{"formula": "MnSc2SnO6", "sg": "R3", "xc": "r²SCAN+U", "largest sphere-integrated spin magnetisation [μ_B]": 4.18}
{"formula": "InGeTe2", "sg": "Fd-3m", "xc": "BEEF-vdW", "remark": "doubtful: it includes the strain energy of another functional's geometry", "formation enthalpy [eV per atom]": -0.14}
{"formula": "α-BaZrF6", "xc": "r²SCAN", "principal component of the electric field gradient at the barium site [×10²¹ V/m²]": -6.98, "EFG asymmetry parameter η at the Ba site": 0.66, "magnitude of e²qQ/h at the Ba site [MHz]": 39.8, "max. NQR freq. (Ba) [MHz]": 21.3, "principal component of the electric field gradient at the zirconium site [×10²¹ V/m²]": -8.11, "EFG asymmetry parameter η at the Zr site": 0.89}
{"formula": "La4NS3", "sg": "I4/mmm, no. 139", "xc": "r²SCAN", "per-atom electron population of the occupied La(5d) states": 1.8, "band center ε_5d − E_F of occupied La states [eV]": -3.01, "per-atom electron population of the occupied La(4f) states": 0.2, "band center ε_4f − E_F of occupied La states [eV]": -2.61, "per-atom electron population of the occupied N(2p) states": 4.0, "band center ε_2p − E_F of occupied N states [eV]": -2.74}
{"formula": "LiMoRuGa", "sg": "F-43m, no. 216", "xc": "r²SCAN", "phonon free energy at 50 K [meV per atom]": 46, "phonon free energy at 100 K [meV per atom]": 44, "phonon free energy at 200 K [meV per atom]": 32, "phonon free energy at 298 K [meV per atom]": 10, "phonon free energy at 600 K [meV per atom]": -96, "phonon free energy at 1000 K [meV per atom]": -296}
{"formula": "MgY2Zn4", "sg": "C2/m, no. 12", "xc": "LDA", "DOS within ~0.4 eV of E_F [states/eV per atom]": 0.601}
{"formula": "FeIrPt6", "sg": "I4/mmm, no. 139", "case": "+1% biaxial strain in the (001) plane", "xc": "GGA-PBEsol", "net magnetic moment μ [μB per atom]": 0.55}
{"formula": "HfGe2O6", "sg": "C2/c, no. 15", "case": "Cl_O center, site 8f at 0.13 0.49 0.95", "xc": "r²SCAN with HSE06 band edges", "zero-phonon line (ZPL) for hole capture at q = -1 [eV]": 3.84, "Franck–Condon shift for hole capture at charge -1 [eV]": 1.31, "average phonon energy for hole capture in charge state -1 [meV]": 59, "HR factor S, lower limit (h⁺ capture, charge state -1)": 22.2, "classical nonradiative hole-trapping barrier (defect charge -1 before capture) [eV]": 1.22, "PL band maximum ħω_max for radiative capture of a VBM hole in charge state -1 [eV]": 2.53}
{"formula": "orthorhombic Bi5O7I", "xc": "r²SCAN+rVV10", "energy separation between the two highest valence bands [eV]": 0.02}
{"formula": "TiPt2CuAl2(110) surface", "sg": "P2/m, no. 10", "case": "11.3 Å film", "xc": "GGA-PBEsol", "electron work function [eV]": 4.47}
{"formula": "CdZn4Se2Te3", "sg": "R3m", "case": "-2% uniaxial strain along [1-100]", "xc": "r²SCAN", "minimum optical phonon frequency ω_min at the Γ point (imaginary modes negative) [1/cm]": 25.30}
{"formula": "R3m InGaZnO4(11-20) deposited on Ibam SiSe2(110)", "xc": "r²SCAN+rVV10 with HSE06 band edges", "VBO (InGaZnO4 − SiSe2) [eV]": -0.53, "CBO (InGaZnO4 − SiSe2) [eV]": -0.20}
{"formula": "Mg3Au2Ga", "sg": "Immm", "xc": "r²SCAN", "reflectivity for light of wavelength 450 nm [%]": 70, "reflectivity for light of wavelength 550 nm [%]": 77, "reflectivity for light of wavelength 633 nm [%]": 79, "reflectivity for light of wavelength 650 nm [%]": 79}
{"formula": "YAgSnS4", "sg": "Imma, no. 74", "xc": "r²SCAN", "C11 [GPa]": 99.7, "C12 [GPa]": 36.1, "C13 [GPa]": 53.9, "C22 [GPa]": 97.8, "C23 [GPa]": 54.6, "C33 [GPa]": 80.7}
{"formula": "TiHg2", "sg": "P-3m1, no. 164", "xc": "r²SCAN", "majority-minus-minority spin polarisation of the current [%]": 0.00, "smallest principal plasma frequency [eV]": 3.32, "ω_p (maximum over directions) [eV]": 5.03, "ρ_0λ [10⁻¹⁶ Ω m²]": 12.3, "resistivity–mean free path product along the most favorable axis [10⁻¹⁶ Ω m²]": 7.7, "ρλ along the worst axis [10⁻¹⁶ Ω m²]": 17.6}
{"formula": "Ba8Sr2Ga", "sg": "C2/m, no. 12", "xc": "r²SCAN", "closest Ba–Ga contact distance [Å]": 3.31, "shortest Ba–Ba bond length [Å]": 3.89, "closest Ba–Sr contact distance [Å]": 4.27}
{"formula": "elpasolite Cs2KFeF6", "xc": "r²SCAN+U and HSE06", "electronic contribution to the dielectric constant": 2.25, "vibrational part of the static dielectric constant": 4.99, "refractive index": 1.50, "birefringence Δn": 0.000, "reflectivity below the band gap": 0.040, "electronic dipole polarizability [Å³ per formula unit]": 13.0}
{"formula": "chalcopyrite-type ZnSnP2", "case": "+1.5% uniaxial strain along [110]", "xc": "r²SCAN", "minimum optical phonon frequency ω_min at the Γ point (imaginary modes negative) [1/cm]": 86.60, "lattice thermal conductivity at 300 K, averaged over x, y and z [W/m·K]": 35.09, "lattice thermal conductivity perpendicular to the c axis at 300 K [W/m·K]": 34.63, "c-axis phonon thermal conductivity κ_ph at T = 300 K [W/m·K]": 36.00, "lattice thermal conductivity (κ_xx + κ_yy + κ_zz)/3 at 300 K with one isotope per element [W/m·K]": 40.02, "observed": "unstrained ZnSnP2 (I-42d): thermal conductivity = 4.2 W/(m K) (polycrystal, 300 K, flash thermal diffusivity)"}
{"formula": "Cd4At7Cl", "sg": "P1, no. 1", "xc": "optPBE-vdW", "remark": "doubtful: it includes the strain energy of another functional's geometry", "enthalpy of mixing ΔH_mix from the I-42d end members CdAt2 and CdCl2 [meV per atom]": 5.73}
{"formula": "Fe7Ir", "sg": "I4/mmm, no. 139", "xc": "PBEsol+DMFT", "maximum long-time d-shell magnetic moment in the paramagnetic phase [μ_B]": 2.209, "largest instantaneous d-shell magnetic moment [μ_B]": 2.572}
{"formula": "Ru2SiGe3", "sg": "P3m1, no. 156", "case": "on the lattice of Sn2SiGe3", "xc": "HSE06", "remark": "doubtful: a control may not isolate what it is meant to, or may not be quite as described", "DOS within ~0.2 eV of E_F [states/eV per atom]": 0.376}
{"formula": "ScIn7", "sg": "Fm-3m, no. 225", "xc": "r²SCAN", "per-atom electron population of the occupied Sc(3d) states": 1.8, "band center ε_3d − E_F of occupied Sc states [eV]": -1.61, "per-atom electron population of the occupied In(5s) states": 1.2, "band center ε_5s − E_F of occupied In states [eV]": -4.85, "per-atom electron population of the occupied In(5p) states": 1.9, "band center ε_5p − E_F of occupied In states [eV]": -3.59}
{"formula": "hexagonal La2O3", "sg": "P-3m1", "case": "interstitial Au", "xc": "HSE06", "remark": "further charges may be stable", "(+3/+1) charge transition level above the VBM [eV]": 1.52, "(+3/+1) charge transition level below the CBM [eV]": 3.76, "(+1/-1) charge transition level above the VBM [eV]": 3.28, "(+1/-1) charge transition level below the CBM [eV]": 2.00}
{"formula": "Sr3N2(332) surface", "sg": "Ia-3, no. 206", "xc": "r²SCAN", "remark": "may be polar", "surface energy [J m-2]": 0.67}
{"formula": "LiMnAsO5", "sg": "P-1, no. 2", "case": "V_Li⁰ center, 32-atom cell", "xc": "HSE06", "remark": "doubtful: a reported test of magnetic order or of stability may not show what is said of it", "total magnetization of the cell [μ_B]": 1}
{"formula": "Ba2BiInS5", "sg": "Cmc21", "case": "(100) surface, ending in Ba2BiInS5 over Ba2BiInS5, from the bulk band edges", "xc": "HSE06", "surface ionization energy [eV]": 5.27}
{"formula": "In5PSb4", "sg": "I-4, no. 82", "xc": "GGA-PBEsol", "minimum optical phonon frequency ω_min at the Γ point (imaginary modes negative) [1/cm]": 47.43, "lattice thermal conductivity at 300 K, averaged over x, y and z [W/m·K]": 8.502, "lattice thermal conductivity perpendicular to the c axis at 300 K [W/m·K]": 8.570, "c-axis phonon thermal conductivity κ_ph at T = 300 K [W/m·K]": 8.367, "lattice thermal conductivity (κ_xx + κ_yy + κ_zz)/3 at 300 K with one isotope per element [W/m·K]": 8.529}
{"formula": "Gd3SbO3", "sg": "C2/m, no. 12", "xc": "r²SCAN", "per-atom electron population of the occupied Gd(5d) states": 1.4, "Gd 5d-band center vs. VBM (occupied states) [eV]": -4.77, "per-atom electron population of the occupied Gd(4f) states": 7.1, "Gd 4f-band center vs. VBM (occupied states) [eV]": -5.64, "per-atom electron population of the occupied Sb(5s) states": 1.5, "Sb 5s-band center vs. VBM (occupied states) [eV]": -9.24}
{"formula": "AlB5N3As3", "sg": "Amm2, no. 38", "xc": "r²SCAN+rVV10", "DOS within ~0.4 eV of E_F [states/eV per atom]": 0.191}
{"formula": "face-centered cubic Ag(100) surface", "xc": "r²SCAN", "surface energy [J m-2]": 1.01, "observed": "Ag (Fm-3m): mean surface energy = 1.14 J/m² (crystal-vapour)"}
{"formula": "Ca5Bi3F", "sg": "I4/mcm, no. 140", "case": "V_Ca center, site 16l at 0.15 0.65 0.14, in the growth that favours it most", "xc": "r²SCAN+rVV10 with HSE06 band edges", "remark": "further charges may be stable", "charge-state -1 formation energy (E_F at the VB maximum) [eV]": 0.87, "charge-state -2 formation energy (E_F at the VB maximum) [eV]": 1.02}
{"formula": "NbVN2", "sg": "P-6", "xc": "GGA-PBEsol", "theoretical band gap [eV]": 0.00}